Calculated properties

compound  space group  case  theory  remark  result  experiment
CrMnO4  Cmcm  -  r²SCAN  not the ground state  lattice constant a 5.560 Å; lattice constant b 8.208 Å; lattice constant c 6.400 Å; density 3.887 g/cm³; mean distance to the nearest neighbour 1.716 Å; mean distance from Cr to its 4 nearest neighbours 1.665 Å  a = 5.588, b = 8.457, c = 6.521 Å (298 K, diffraction, on the paper's own axes)
Ca3InNa3P4  #186  Sr_Na, 1 in 12  r²SCAN  -  lattice constant a 9.381 Å; lattice constant c 7.073 Å; mean distance from the doped site to its 6 nearest neighbours 3.182 Å; change in volume per atom 0.973 %  -
Al3Cu2  #164  -  r²SCAN  -  lattice constant a 4.098 Å; lattice constant c 4.992 Å; density 4.758 g/cm³; mean distance to the nearest neighbour 2.456 Å; mean distance from Cu to its 11 nearest neighbours 2.609 Å  a = 4.106, c = 5.094 Å (powder)
PdAg2Cu3Sn6  P3m1  +2% uniaxial strain along [0001]  r²SCAN  -  lattice constant a 4.166 Å; lattice constant c 16.39 Å; density 8.255 g/cm³; mean distance to the nearest neighbour 2.679 Å; shortest distance from Pd to its first shell of neighbours 2.672 Å; longest distance from Pd to its first shell of neighbours 2.884 Å  -
KLi2P  #160  -  GGA-PBEsol  -  lattice constant a 4.320 Å; lattice constant c 17.21 Å; density 1.504 g/cm³; mean distance to the nearest neighbour 2.620 Å  -
NbSe4Zr  #10  -  r2SCAN+rVV10  -  lattice constant a 6.204 Å; lattice constant b 3.622 Å; lattice constant c 6.307 Å; density 5.858 g/cm³; mean distance to the nearest neighbour 2.626 Å; mean distance from Nb to its 6 nearest neighbours 2.619 Å  -
Ba2BiO6Ta  #148  Se_Bi, 1 in 4  GGA-PBEsol  -  lattice constant a 6.116 Å; lattice constant c 14.45 Å; mean distance from the doped site to its 6 nearest neighbours 2.255 Å; change in volume per atom 0.509 %  -
Ag2CdGa2S8Zn3  #1  Au_Zn (site 3 of 3), 1 in 6  GGA-PBEsol  -  lattice constant a 6.429 Å; lattice constant b 6.650 Å; lattice constant c 7.809 Å; mean distance from the doped site to its 4 nearest neighbours 2.430 Å; change in volume per atom 0.702 %  -
BGe11N16  #1  -  r²SCAN  -  lattice constant a 5.843 Å; lattice constant b 8.081 Å; lattice constant c 8.116 Å  -
Y3RhGa3Sn2  P-62m  -  r²SCAN  -  lattice constant a 7.233 Å; lattice constant c 4.321 Å; density 6.922 g/cm³; mean distance to the nearest neighbour 2.780 Å; shortest distance between two atoms 2.687 Å  -
anti-rutile NTi2  -  O_N, 1 in 8  r²SCAN  -  lattice constant a 4.945 Å; lattice constant c 3.023 Å; mean distance from the doped site to its 6 nearest neighbours 2.089 Å; change in volume per atom -0.076 %  -
1T-PtTe2  -  -  r²SCAN  -  lattice constant a 4.050 Å; lattice constant c 5.460 Å  a = 4.01, c = 5.2 Å (CdI2 type (C6))